First-principles data

TiK₂F₅(100) surface in Immm (6.0 Å thin film) was studied in SevenNet-0 (machine-learned potential), where its E_surf equals 0.38 J/m^2.
TaHfN₂(110) surface in P4/mmm was studied in DFT-r2SCAN, where its WF equals 2.55 eV.
Ta₄C₂PS in P6̄m2 was studied in DFT-r2SCAN, where its modulus of rigidity equals 121 GPa, its Young's modulus E equals 309 GPa, its Poisson ratio (ν) equals 0.27, its density equals 12.4 g/cm^3, its K equals 227 GPa and its A^U equals 0.15.
Within r2SCAN+rVV10, OsKRbCl₆ in P312 is found to have a magnetic moment of 0.00 μB/atom.
Be on B's site in K7BaY2B15O30 in R32 (site 9d at 0.75 0 0, in the growth that favours it most) was studied in r2SCAN with HSE06 band edges (remark: further charges may be stable), where its formation energy with the Fermi level at midgap equals 0.60 eV.
Within r2SCAN+SOC, Ba5BiSbO2 in P4/mmm (remark: The undoped crystal's own electrons and holes change the coefficient by 10 μV/K or more up to 10¹⁸ per cm³ at 600 K and up to 10¹⁹ at 900 K, and the second set's often at heavier doping and lower temperature too. Those values, of which some even have their sign reversed, hang on the gap, and on giving electrons and holes the same relaxation time. r2SCAN usually makes a gap too narrow. HSE06 gives these bands a gap of 0.52 eV) is found to have a Seebeck coefficient S (undoped, DOS scattering, 600 K) of -39 μV K⁻¹ and a Seebeck coefficient S (undoped, DOS scattering, 900 K) of -78 μV K⁻¹.
Within DFT-r2SCAN, Sc₂H₃P₃O₉ in P6₃/m is found to have a high-frequency relative permittivity of 2.62, an ionic dielectric constant of 3.17, a refractive index of 1.62, an optical anisotropy Δn of 0.045, a normal-incidence reflectivity from ε∞ of 0.056 and an electronic polarizability of 19.6 Å³ per formula unit.
Within r2SCAN+rVV10, PaSe2I2 in C2/m is found to have a zz component of the I electric-field-gradient tensor in its principal axis system of -16.7 ×10²¹ V/m², an EFG asymmetry parameter η at the I site of 0.71, a magnitude of e²qQ/h at the I site of 278 MHz and a highest I NQR frequency of 77.0 MHz.
a PbS(100) (Fm3̄m)/Tl₂PtCl₆(100) (Fm3̄m) junction was studied in r2SCAN+rVV10, where its work per unit area to separate the interface into two free surfaces equals 0.24 J/m^2, its shortest nearest-neighbor distance across the interface equals 3.38 angstrom and its interfacial dipole equals -0.18 eV.
Experimentally, SnRhHf (P-62c) has a = 7.32, c = 7.148 Å (single crystal, single-crystal X-ray diffraction). Within DFT-r2SCAN, SnRhHf in P6̄2c is found to have a lattice parameter along the a axis of 7.326 angstrom and a c lattice constant of 7.222 angstrom.
BiRhBa₄ in C2/c was studied in DFT-r2SCAN, where its resistivity–mean free path product along the worst axis equals 85.2 ×10⁻¹⁶ Ω m² and its transport spin polarization equals -23 %.
Within r2SCAN+U, RuCoSrO₆(112̄2) surface in P312 (outermost layer a half-occupied layer of O, subsurface O, a half-occupied layer of O and SrCoRu) is found to have an occupied surface-state energy referenced to the valence band top of 0.23 eV and an average surface stress (fxx + fyy)/2 (positive in tension) of 1.0 N/m.